Computed values

compound, symmetry, system, method, remark, result, lab value
Ba2Mg3Si4, #12, -, r²SCAN, -, modulus of rigidity (G) 42.4 GPa; modulus of elasticity 101 GPa; Poisson ratio 0.18; density 3.50 g cm⁻³; bulk modulus −V(∂P/∂V) 53.1 GPa; Ranganathan–Ostoja-Starzewski anisotropy index 0.14, -
Cs2OsO3, P63/mmc, -, r2SCAN+rVV10, -, energy above hull (E_hull) 67 meV per atom; cohesive energy per atom 4.56 eV atom⁻¹; density 5.13 g cm⁻³; SOC-corrected formation energy -1.433 eV atom⁻¹, -
Zr2Ir (101) surface, #140, 4.3 Å film, GGA-PBEsol, -, E_surf 1.9 J m⁻², -
Li7Mg5Ni4Ag2, #8, -, SOGGA11, -, density of states N(E) averaged over approximately EF ± 0.4 eV 0.442 states/eV per atom, -
Fe2ZrO5, #63, -, HSE, -, computed band gap 3.7 eV, -
gadolinium pyrosilicate (Gd2Si2O7), #14, "(001) face, top layer O, then O and GdO2", r²SCAN, -, "computed Eg,surf 4.05 eV", -
Fm-3m Au (110) deposited on Pnma GdScO3 (001), -, -, r2SCAN+rVV10, -, minimum interfacial distance 2.16 Å; interfacial dipole 0.316 eV, -
insoluble anhydrite (calcium sulphate), -, -, AFQMC on the volume (with the RPA's size correction), -, volume from auxiliary-field quantum Monte Carlo 12.66 A^3/atom; relative change in cell volume on going from DFT to auxiliary-field QMC 1.4 %; AFQMC bulk modulus 71 GPa, "volume = 12.73 Å³/atom (diffraction), bulk modulus = 54.9 GPa (anhydrite, single crystal, 298 K, adiabatic)"
C7H8O2, P21/c, -, r2SCAN+rVV10, -, energy above hull (E_hull) 294 meV per atom; cohesive energy per atom 4.77 eV atom⁻¹; density 1.46 g cm⁻³, -
BaCdPoO, #186, -, HSE, -, computed smallest valence-to-conduction band separation at the same k-point 1.56 eV; computed band gap including spin-orbit coupling 0.79 eV; computed lowest direct energy gap with spin–orbit effects 0.80 eV, -
amorphous W50N39Si11, -, -, r²SCAN, a learned potential made the glass, density 12.80 g cm⁻³; formation energy per atom -0.0581 eV atom⁻¹, -
Bi6MgO8(SO4)2, #5, "V_O, site 2b at 0 0.28 0.5", r2SCAN with HSE06 band edges, further charges may be stable, emission FWHM at 300 K for hole capture in charge state 0 0.58 eV, -
W3MoSe4S4, #156, -, r2SCAN and r2SCAN+rVV10, signs depend on the cell's orientation, lattice contribution to the linear electro-optic coefficient r33 0.00 pm/V; lattice contribution to the linear electro-optic coefficient r22 -0.01 pm/V; lattice contribution to the linear electro-optic coefficient r51 0.00 pm/V; lattice contribution to the linear electro-optic coefficient r13 0.00 pm/V, -
SrPdPtGa5, #44, -, r²SCAN, -, principal component of the electric field gradient at the strontium site 6.13 ×10²¹ V/m²; EFG asymmetry parameter η at the Sr site 0.11; abs(CQ) for Sr 45.2 MHz; highest NQR transition frequency for Sr 7.53 MHz; principal component of the electric field gradient at the palladium site 1.48 ×10²¹ V/m²; EFG asymmetry parameter η at the Pd site 0.93, -
WCr2Rh9, #160, -, r²SCAN, -, modulus of rigidity (G) 137 GPa; modulus of elasticity 349 GPa; Poisson ratio 0.27; density 12.2 g cm⁻³; bulk modulus −V(∂P/∂V) 257 GPa; Ranganathan–Ostoja-Starzewski anisotropy index 0.18, -
LaCr4N4, #87, -, r²SCAN, -, "free-carrier plasma frequency 2.59 eV; vF,rms 4.00 ×10⁵ m/s; ρλ 29.4 ×10⁻¹⁶ Ω m²; minimum plasma energy ħω_p 0.80 eV; maximum plasma frequency 4.34 eV; ρλ along the most favorable axis 10.5 ×10⁻¹⁶ Ω m²", -
YPt3Sb, #107, -, r²SCAN, -, Y 4d partial density of states at the Fermi level per eV per Y atom 0.36; Pt 5d partial density of states at the Fermi level per eV per Pt atom 0.28; Sb 5s partial density of states at the Fermi level per eV per Sb atom 0.040; Sb 5p partial density of states at the Fermi level per eV per Sb atom 0.46, -
DyCu2Si2, #139, -, r²SCAN, 4f moments left out, net magnetic moment μ 0.0 μB per atom, -
LaScPd2Ga2 (10-10) surface, #164, 7.7 Å film, HSE, -, density of states N(E) averaged over approximately EF ± 0.2 eV 0.632 states/eV per atom, -
K4NaCl5, #166, -, r2SCAN+rVV10, -, net magnetic moment μ 0.0 μB per atom, -
GaTiV2O6, #146, -, r2SCAN+U, -, energy above hull (E_hull) 62 meV per atom; density 5.13 g cm⁻³, -
YTa3N6, #11, S_i, "the study of a defect (r2SCAN, against HSE06's band edges)", -, defect formation energy at mid-gap under the most favorable growth conditions 5.81 eV; interstitial formation energy at mid-gap (elemental reference) 4.58 eV, -
Co5PtCu, #107, -, PBEsol+DMFT, -, computed band gap 0.0 eV, -
Na2LiCrF6, #14, -, r2SCAN+U, -, formation energy -3.1 eV atom⁻¹, -